Compound & Space group & Case & Theory & Remark & Result & lab value \\
\hline
Ca1 O4 Rh2 & Pnma & T/K = 300 & DFT (r2SCAN) & - & lattice contribution to the thermal conductivity along a within one grain of size 100 nm 4.8 W/m·K; intragrain lattice thermal conductivity along b for a grain size of 100 nm 18 W/m·K; lattice contribution to the thermal conductivity along c within one grain of size 100 nm 6.2 W/m·K & - \\
Ge2 O6 Sn1 Zn1 & C2/c & T/K = 300 & DFT (r2SCAN) & - & a-axis lattice thermal conductivity 1.2 W/m·K; lattice thermal conductivity along [010] 0.73 W/m·K; κ_L,c 1.7 W/m·K & - \\
Bi1 Mg1 O3 & P21/c & - & DFT (r2SCAN) & - & number of electrons in occupied 6s states per Bi atom 1.4; centroid of the occupied Bi 6s PDOS (E_VBM = 0) -8.87 eV; number of electrons in occupied 6p states per Bi atom 1.2; centroid of the occupied Bi 6p PDOS (E_VBM = 0) -4.31 eV; number of electrons in occupied 2p states per O atom 5.1; centroid of the occupied O 2p PDOS (E_VBM = 0) -2.75 eV & - \\
Bi1 Ga1 Zr6 & Pm-3 & Ge on the Ga site, site fraction 1/4 & DFT (r2SCAN) & - & D(E) averaged from about 0.4 eV below to about 0.4 eV above E_F 1.163 states/eV per atom & - \\
Co9 Si2 Y1 & I41/amd & - & DFT (r2SCAN) & - & heat of formation -0.22 eV per atom & - \\
3C-Ag(100) on cubic CsAu(110), fit 2 & - & - & r2SCAN+rVV10 & - & shortest nearest-neighbour distance across the interface 2.83 angstrom; interface dipole potential 2.01 eV & - \\
In4 Ir3 Ru1 & Im-3m & - & r2SCAN+rVV10 & - & cell volume per atom 16.4 A^3/atom & - \\
Cu1 Se2 Zn1 & R3m & - & DFT (r2SCAN) & - & PDOS(E_F) of copper 3d orbitals per eV per atom of Cu 0.57; PDOS(E_F) of zinc 3d orbitals per eV per atom of Zn 0.024; PDOS(E_F) of selenium 4p orbitals per eV per atom of Se 0.58 & - \\
Ti2NbMo2 & R-3m & - & DFT (r2SCAN) & - & reflectance at 450 nm 54 %; reflectance at 550 nm 56 %; reflectance at 633 nm 58 %; reflectance at 650 nm 59 % & - \\
Bi3AsS6 & Cmc21 & (110) surface, ending in S over Bi, from the bulk band edges & hybrid DFT (HSE06) & - & CBM depth below vacuum 3.96 eV & - \\
MnPS3 & P-31m & - & PBEsol+U & without LO-TO splitting & highest phonon wavenumber at q = 0 (without LO–TO splitting) 561 cm^-1 & MnPS3 (monoclinic layered, C2/m): highest zone-centre phonon 581 cm⁻¹ (single crystal, 300 K, Raman scattering) \\
Mg2 Ni1 Si2 & C2/m & - & DFT (r2SCAN) & metallic, and in good metals electrons carry most of the heat & B/G 2.16; longitudinal wave velocity 6.72 km s⁻¹; transverse sound velocity 3.59 km s⁻¹; v_m 4.01 km s⁻¹; characteristic Debye temperature Θ 477 K; amorphous limit of the lattice thermal conductivity 1.2 W/m·K & - \\
Cu1 Ga1 Mg2 S4 & I-42m & Mg-on-Cu antisite, in the growth limit that most favours this defect & r2SCAN with HSE06 band edges & - & E_form (E_F at midgap) 0.17 eV & - \\
Ir1 Mn2 Ru1 & P4/mmm & iridium-193 Mössbauer spectra & DFT (r2SCAN) & - & Ir Mössbauer shift δ (w.r.t. Ir metal) 1.21 mm/s & - \\
Ba1 Cd2 Sb2 & P-3m1 & - & r2SCAN+rVV10 & - & effective mass of electrons in the (001) plane 0.083 mₑ; effective electron mass in the c direction 8.7 mₑ & - \\
Cd2 Hg1 S2 Se1 & Cmc21 & - & r2SCAN+rVV10 & - & ρ_calc 5.98 g/cm^3; decomposition energy (negative if stable) 29 meV atom⁻¹; E_coh per atom 2.62 eV per atom & - \\
Au3 K1 Sn3 & Pmmn & - & DFT (r2SCAN) & - & worst-axis ρ_0λ 27.7 ×10⁻¹⁶ Ω m² & - \\
Ir1 Nb4 Rh3 & Pmmm & iridium-193 Mössbauer spectra & DFT (r2SCAN) & - & Ir Mössbauer shift δ (w.r.t. Ir metal) 1.29 mm/s & - \\
AgZnInSe3 & C2221 & (310) surface & DFT (r2SCAN) & - & surface energy σ 0.35 J/m^2 & - \\
Pb2YFe3O8 & P4/mmm & on the lattice of Ba2YFe3O8 & GAM & - & magnetic moment 1.03 μB/atom & - \\
Ir4 Mo5 Ni1 & P4/mmm & - & DFT (r2SCAN) & - & PDOS(E_F) of molybdenum 4d orbitals per eV per atom of Mo 0.65; PDOS(E_F) of nickel 3d orbitals per eV per atom of Ni 0.83; PDOS(E_F) of iridium 5d orbitals per eV per atom of Ir 0.37 & - \\
Pd1 S4 Se2 Ta2 & C2/m & - & r2SCAN+D3(BJ) & - & a 12.15 angstrom; unit-cell parameter b 3.302 angstrom; c lattice constant 9.980 angstrom; ρ_calc 6.887 g/cm^3; mean nearest-neighbour distance 2.424 angstrom; angle between the a and c axes of the conventional cell 114.7 degrees & - \\
ZrZnIn2 & P4/mmm & - & DFT (PBEsol) & without LO-TO splitting & highest phonon wavenumber at q = 0 (without LO–TO splitting) 210 cm^-1 & - \\
La2 Mg1 Rh3 Sb4 & P-4m2 & - & DFT (r2SCAN) & - & Bader partial charge averaged over La sites 1.57 e; Bader partial charge averaged over Mg sites 1.57 e; Bader partial charge averaged over Rh sites -0.95 e; Bader partial charge averaged over Sb sites -0.47 e & - \\